{"formula": "CaLiH3", "sg": "P4/mbm, tetragonal", "xc": "r2SCAN", "total magnetic moment per atom [μ_B/atom]": 0.0}
{"formula": "Lu2CTe", "sg": "P63/mmc", "xc": "r2SCAN", "density ρ [g/cm3]": 9.88, "cohesive energy [eV atom⁻¹]": 5.70, "D(EF) [per eV per atom]": 0.12}
{"formula": "PtCaH2", "sg": "P4/mmm, tetragonal", "xc": "r2SCAN", "E_form [eV atom⁻¹]": -0.7}
{"formula": "Ga2Ce3B12", "sg": "Cmmm, orthorhombic", "xc": "PBEsol", "4f hybridization strength averaged over the 3 eV below the Fermi level [meV]": 92}
{"formula": "alpha-molybdenum diboride", "lab value": "volume 8.27 Å³/atom (diffraction)", "xc": "PBE", "volume per atom [Å^3/atom]": 9}
{"formula": "Janus SnSSe", "sg": "P3m1, trigonal", "case": "+1% equibiaxial strain in (0001)", "xc": "LDA", "remark": "without LO-TO splitting", "highest Γ-point phonon frequency [cm^-1]": 299}
{"formula": "Y4Nb3O16As", "sg": "P-4, tetragonal", "xc": "r²SCAN+rVV10", "density ρ [g/cm3]": 5.52, "cohesive energy [eV atom⁻¹]": 6.90}
{"formula": "Na3TaO4", "sg": "C2/c", "xc": "r2SCAN", "theoretical band gap [eV]": 5.2}
{"formula": "VWCN", "sg": "P3m1", "xc": "r2SCAN", "remark": "without LO-TO splitting", "highest Γ-point phonon frequency [cm^-1]": 726}
{"formula": "beta-SrBr2", "sg": "Fm-3m", "lab value": "SrBr2 (P4/n): density 4.22 g/cm³ (288 to 298 K), cohesive energy 263.6 kcal/mol, or 3.81 eV per atom", "xc": "r2SCAN", "density ρ [g/cm3]": 4.05, "E_hull (compound itself excluded from the hull) [meV/atom]": 11, "cohesive energy [eV atom⁻¹]": 3.89}
{"formula": "L12 LaTl3", "sg": "Pm-3m", "case": "(111) surface", "xc": "r2SCAN", "surface energy per unit area [J m-2]": 0.6}
{"formula": "AlGaP2", "sg": "Pmc2_1, orthorhombic", "case": "uniaxial [001] strain of +1.2%", "xc": "PBEsol", "directional harmonic mean hole mass ⟨1/mh*⟩⁻¹ [m₀]": 0.334, "E(ε) − E(0) [meV/atom]": 1.480, "axial stress under uniaxial loading (tensile positive) [GPa]": 1.944}
{"formula": "EuKS2", "sg": "R-3m, rhombohedral", "xc": "r²SCAN+rVV10", "shear modulus [GPa]": 25.4, "Young's modulus E [GPa]": 63}
{"formula": "Cu6RhIr", "sg": "P-6m2, hexagonal", "xc": "MACE-MPA-0 (machine-learned potential)", "lowest zone-center optical phonon frequency (negative if imaginary) [cm^-1]": 68.18}
{"formula": "scandium aluminate", "sg": "R-3c, rhombohedral", "lab value": "ScAlO3 (perovskite, Pnma): density 4.28 g/cm³", "xc": "PBE", "density ρ [g/cm3]": 4.11, "E_hull (compound itself excluded from the hull) [meV/atom]": 116, "cohesive energy [eV atom⁻¹]": 6.53}
{"formula": "c-boron arsenide", "case": "-2.4% equibiaxial strain in (111)", "lab value": "unstrained BAs (cubic (zinc blende), F-43m): band gap 1.82 eV (single crystal, 300 K, UV-visible absorption)", "xc": "HSE06", "theoretical band gap [eV]": 1.8}
{"formula": "Al2BiTe2", "sg": "P-3m1, trigonal", "xc": "HSE06", "theoretical band gap [eV]": 0.5}
{"formula": "cadmium metaarsenate", "sg": "P-31m, trigonal", "case": "uniaxial [0001] strain of +0.75%", "xc": "LDA", "E(ε) − E(0) [meV/atom]": 0.289, "axial stress under uniaxial loading (tensile positive) [GPa]": 1.133}
{"formula": "Cu3Au-type Ir3Nb", "case": "at the lattice parameters of HfIr3", "xc": "PET-MAD-S 1.6 (machine-learned potential)", "lowest zone-center optical phonon frequency (negative if imaginary) [cm^-1]": 114.0}
{"formula": "potassium fluorotitanate", "sg": "P-3m1, trigonal", "xc": "r2SCAN", "high-frequency dielectric constant": 2.24, "frequency of the lowest-lying optical mode [cm^-1]": 60, "highest zone-centre phonon wavenumber with the longitudinal-optical (LO) correction [cm^-1]": 678, "inverse effective dielectric constant (1/ε∞ − 1/ε_0)": 0.318}
{"formula": "NbZr2TiN4", "sg": "P4/mmm", "xc": "r2SCAN", "lowest zone-center optical phonon frequency (negative if imaginary) [cm^-1]": 150.3}
{"formula": "calcium cyanamide", "sg": "R-3m, rhombohedral", "case": "external pressure of 8 GPa", "lab value": "CaCN2 (R-3m) at ambient pressure: volume 14.54 Å³/atom (diffraction)", "xc": "r2SCAN", "volume per atom [Å^3/atom]": 13}
{"formula": "Bi2NaO2Cl3", "sg": "I4/mmm, tetragonal", "xc": "r2SCAN", "density ρ [g/cm3]": 5.87, "E_hull (compound itself excluded from the hull) [meV/atom]": 22, "cohesive energy [eV atom⁻¹]": 3.47}
{"formula": "Al6WMo", "sg": "P4/mmm, tetragonal", "xc": "SevenNet-l3i5 (machine-learned potential)", "E_form [eV atom⁻¹]": -0.3}
{"formula": "aluminum-doped 4H-SiC with a doping concentration of 10^20.2 cm⁻³, grown at 2200 °C and anion share 1", "xc": "HSE06 defect energies in mass action", "log10 of the p-type carrier density in 1/cm³": 19.21, "common logarithm of the solubility per cubic centimeter": 20.30, "supersaturation (μ − μ_sat) [eV]": -0.0959}
{"formula": "rock-salt lithium chloride", "sg": "Fm-3m, cubic", "case": "external pressure of 2 GPa", "lab value": "LiCl (Fm-3m): highest zone-centre phonon 201 cm⁻¹ (film, far-infrared transmission)", "xc": "PBEsol", "remark": "without LO-TO splitting", "highest Γ-point phonon frequency [cm^-1]": 257}
{"formula": "scheelite-type sodium pertechnetate", "xc": "PBE", "volume per atom [Å^3/atom]": 15}
{"formula": "silicon carbide", "sg": "P3m1, trigonal", "case": "external pressure of 5 GPa", "lab value": "SiC (4H, P63mc) at ambient pressure: density 3.2 g/cm³", "xc": "PBEsol", "lattice parameter along the a axis [angstrom]": 3.058, "lattice parameter c [angstrom]": 12.51, "density ρ [g/cm3]": 3.286, "nearest-neighbor distance averaged over all atoms [angstrom]": 1.873, "shortest center-to-vertex distance in the Si coordination polyhedron [angstrom]": 1.872, "maximum first-shell Si–neighbour separation r_max [angstrom]": 1.881}
{"formula": "Si3B4O12", "sg": "I-43d, cubic", "xc": "r²SCAN+rVV10", "remark": "without LO-TO splitting", "highest Γ-point phonon frequency [cm^-1]": 1498}
{"formula": "BiSbTe3", "sg": "P-1", "case": "neutral Te vacancy (next to 3 Bi and 3 Sb), 30-atom cell, from the pure elements", "xc": "PBE+D3(BJ)", "energy of formation [eV]": 1.9}
{"formula": "yttrium platinum antimonide", "sg": "F-43m, cubic", "xc": "PBEsol", "remark": "without LO-TO splitting", "highest Γ-point phonon frequency [cm^-1]": 186}
{"formula": "corundum-type gallium(III) oxide", "case": "external pressure of 6 GPa", "lab value": "Ga2O3 (corundum, R-3c): highest zone-centre phonon 686.7 cm⁻¹ (film, Raman scattering)", "xc": "PBEsol", "remark": "without LO-TO splitting", "highest Γ-point phonon frequency [cm^-1]": 697}